| formula | space group | system | functional | result | measured |
|---|---|---|---|---|---|
| Rh3PtGa2 | P2/m, monoclinic | (001) plane strained biaxially by +3% | TPSS | D(E) averaged from about 0.2 eV below to about 0.2 eV above E_F 0.734 states/eV per atom | - |
| Ir(001) deposited on YVO4(100) (zircon structure) | - | - | r²SCAN+rVV10 | interfacial distance 1.91 Å | - |
| BaPbTeSe | P4/mmm, tetragonal | - | HSE06 | computed minimum direct band gap 1.52 eV; computed band gap in the presence of spin-orbit coupling 0.39 eV; computed direct band gap with SOC 0.50 eV | - |
| V3WCN2 | Imm2, orthorhombic | (010) plane strained biaxially by -2.4% | r²SCAN | D(E) averaged from about 0.2 eV below to about 0.2 eV above E_F 0.529 states/eV per atom; average in-plane stress (σ_xx + σ_yy)/2 (tensile > 0) -21.24 GPa | - |
| YRuGa3 | Pm-3m, cubic | - | r²SCAN | electric field gradient V_zz at Y 8.57 ×10²¹ V/m²; asymmetry parameter η of the Y EFG tensor 0.00; electric field gradient V_zz at Ru 2.90 ×10²¹ V/m²; asymmetry parameter η of the Ru EFG tensor 0.00; size of the Ru NMR quadrupolar coupling C_Q 32.2 MHz; highest-frequency Ru NQR line 9.67 MHz | - |
| Rb2PdBr3Cl | Amm2, orthorhombic | - | HSE06 | computed band gap 2.70 eV | - |
| MoO(PO4) | Pnma, orthorhombic | - | r²SCAN+U | antiferromagnetic transition temperature 8.7 K; T_MF 26 K; Curie-Weiss temperature θ_CW -24 K; total magnon bandwidth W_mag 14 meV; maximum magnon velocity v_max 5.5 km/s; magnon velocity (minimum) 1.7 km/s | MoO(PO4) (P4/n): Néel temperature = 16.2 K (by neutron diffraction, on a single crystal), Curie-Weiss temperature = -4 K (give or take 1, in the basal plane, from the magnetic susceptibility, on a single crystal) |
| MnNiRhGa | F-43m, cubic | - | r²SCAN | net magnetization 1.12 T; electron spin polarisation at ε_F 39 % | - |